Computed values

1. Bi₂Fe₄O₉ [Pbam, #55], gap: own, wavelength: 700, thickness: 200: r2SCAN+U with independent particles and r2SCAN+U's gap, at 700 nm refractive index at 700 nm, if that lies below the direct gap 2.42, birefringence at 700 nm, if that lies below the direct gap 0.068
2. GeMo₃₁O₄₇N [P1, #1]: r2SCAN+U shear modulus 62 GPa, Young's modulus 168 GPa
3. Sc₇InSn₄Se₁₆ [R3m, #160]: r2SCAN+rVV10 bulk modulus 39 GPa
4. Rb2AgBrF8 [Immm]: r2SCAN energy above hull 2 meV/atom, cohesive energy 2.89 eV/atom, density 4.25 g/cm³
5. FeSi₃ [P2₁/m, #11]: r2SCAN shear modulus 106 GPa, Young's modulus 260 GPa
6. dicalcium ferrite (Ca₂Fe₂O₅) [Pnma, #62], temperature: 300: Boltzmann equation in PET-OMat, on a structure that the potential relaxed and DFT didn't mean lattice thermal conductivity at 300 K by the Boltzmann equation in a learned potential 3.44 W/(m K), lattice thermal conductivity in its best direction at 300 K by the Boltzmann equation in a learned potential 3.92 W/(m K), lattice thermal conductivity in its worst direction at 300 K by the Boltzmann equation in a learned potential 2.98 W/(m K), ratio of the best direction's lattice thermal conductivity to the worst's at 300 K by the Boltzmann equation in a learned potential 1.32, mean lattice thermal conductivity with one isotope of each element at 300 K by the Boltzmann equation in a learned potential 3.45 W/(m K), mean width of the phonons, as a share of their frequency, at 300 K by the Boltzmann equation in a learned potential 3.09 %
7. InAl₆P₆Sb [R3m, #160]: LDA (remark: doubtful: the gap is so narrow that the bands may be crossed or inverted) calculated band gap 0.02 eV
8. Sr3Ru2O7 [I4/mmm], +2% biaxial strain in the (110) plane, other dimensions held: r2SCAN+D3(BJ) density of states within about 0.4 eV of the Fermi level 0.272 states/eV per atom, spin polarisation near the Fermi level -81.16 %, largest spin moment on one atom 1.272 μB
9. zinc polonide (ZnPo) [F4̄3m, #216], (110) facet: r2SCAN surface energy 0.24 J/m²
10. Y₅AuTe₄ [I4/m, #87]: r2SCAN+rVV10 unscreened plasma energy of free electrons 1.67 eV, least unscreened plasma energy over polarisations 1.44 eV, lowest plasmon 15.50 eV, sunlight absorbed by an opaque piece 58 %, daylight through a 10 nm film 53 %, width of hyperbolic range 0.00 eV
11. Ta₃Nb₂W [Imma, #74]: r2SCAN states at the Fermi level 1.10 per eV per atom
12. Sc3InN4 [Pm-3m], +1% biaxial strain in the (001) plane: PBEsol energy relative to the unstrained cell 2.715 meV/atom, mean in-plane stress, positive in tension 3.877 GPa
13. PuNi3-type YNi₃: SCAN density of states within about 0.4 eV of the Fermi level 0.813 states/eV per atom, spin polarisation near the Fermi level -28.79 %, largest spin moment on one atom 0.370 μB [observed: ordered moment 0.065 μB (for Ni, neutron diffraction)]
14. NiPdCuAl [I4̄m2, #119]: r2SCAN electrons per atom (filled shells, Ni 3d) 9.0, band centre from the Fermi level (filled shells, Ni 3d) -1.63 eV, electrons per atom (filled shells, Pd 4d) 9.4, band centre from the Fermi level (filled shells, Pd 4d) -3.90 eV, electrons per atom (filled shells, Cu 3d) 9.7, band centre from the Fermi level (filled shells, Cu 3d) -2.92 eV
15. α-zirconium diiodide [P2₁/m, #11], conduction-band electrons: HSE06 + SOC Seebeck coefficient at 600 K (doping 1e+18 per cm³) -497 μV/K, Seebeck coefficient at 600 K (doping 1e+19 per cm³) -512 μV/K, Seebeck coefficient at 600 K (doping 1e+20 per cm³) -319 μV/K, Seebeck coefficient at 600 K (doping 1e+21 per cm³) -128 μV/K
16. RhIrZn₂ [Fm3̄m, #225]: r2SCAN mean Bader basin volume (Rh) 15.6 Å³, mean Bader basin volume (Ir) 18.2 Å³, mean Bader basin volume (Zn) 9.9 Å³
17. Bi₂AsS₂ [C2/m, #12], T/K = 300: r2SCAN+rVV10 frequency below which heat is carried (50%) 33 cm-1, frequency below which heat is carried (90%) 75 cm-1
18. CaZn₂P₂ [P3̄m1, #164]: G0W0 from r2SCAN, with spin-orbit coupling where it matters, averaged at 300 K, over all directions mean hole mass by G0W0 0.452 mₑ
19. SrGaIrO₆ [P312, #149]: r2SCAN (remark: has imaginary modes; without LO-TO splitting) top optical phonon 742 cm⁻¹
20. Mg₂Hf₂Rh₃ [R3̄m, #166]: r2SCAN volume 18.1 Å³ per atom
21. K₂BiInBr₆ [R3, #146]: r2SCAN + SOC valence spin splitting 16 meV, valence spin splitting coefficient α 0.44 eV Å, conduction spin splitting 92 meV, conduction spin splitting coefficient α 0.98 eV Å
22. BaIr₂In₈ [C2/m, #12]: r2SCAN nearest neighbours (Ir–In) 2.63 Å, nearest neighbours (Ba–In) 3.38 Å
23. monolayer MoTe2 on Ta2Se: r2SCAN+rVV10 with HSE06 band edges (remark: this method failed a lab check: a barrier's change between two contacts, against spectra) electron barrier 0.306 eV, hole barrier 1.07 eV
24. BTO (BaTiO₃) [C2/m, #12]: MACE-MPA-0 (machine-learned potential) energy of formation -3.18 eV per atom [observed: BaTiO3 (P4mm): formation enthalpy -1660 kJ/mol (298 K, Barin's thermochemical tables)]